Simulation summary

formula  symmetry  case  method  remark  top zone-centre optical mode [cm^-1]  experiment
CaMgGe  P63/mmc  -  DFT-HSE06  without LO-TO splitting  306  -
O$_{15}$SrV$_{10}$  Cmce, orthorhombic  -  r2SCAN+U  without LO-TO splitting  660  -
ZnHg4Se2Te3  I-4m2  on the lattice of CdHg4Se2Te3  DFT-PBEsol  without LO-TO splitting  168  -
AsGa$_{2}$InP$_{2}$  I$\bar{4}$m2, tetragonal  -  PET-OMat-S (machine-learned potential)  without LO-TO splitting  335  -
covellite CuS  P6$_{3}$/mmc, hexagonal  -  rev-vdW-DF2  without LO-TO splitting  429  CuS (P63/mmc): highest zone-centre phonon 475 cm⁻¹ (film, Raman spectroscopy)
GeLi$_{2}$SnTe$_{4}$  Fmm2, orthorhombic  -  DFT-PBEsol  doubtful: it relaxed to a cell whose proportions differ from the given one's by over 8%; without LO-TO splitting  352  -
CuIrNi$_{2}$O$_{6}$  R3, rhombohedral  -  r2SCAN+U  without LO-TO splitting  636  -
Ca$_{2}$F$_{8}$Si  C2/m, monoclinic  with the lattice vectors of Sr$_{2}$SiF$_{8}$  DFT-r2SCAN  without LO-TO splitting  770  -
CoGeMnZr  F$\bar{4}$3m, cubic  (001) plane strained biaxially by +3%, remaining dimensions unchanged  DFT-HSE06  without LO-TO splitting  264  -
C$_{2}$H$_{3}$P  Cmc2$_{1}$, orthorhombic  -  r2SCAN+D3(BJ)  without LO-TO splitting  3057  -
BaCa2P2  P-3m1  -  r2SCAN+rVV10  without LO-TO splitting  253  -
MoTa$_{4}$  C2/m, monoclinic  -  DFT-PBEsol  without LO-TO splitting  192  -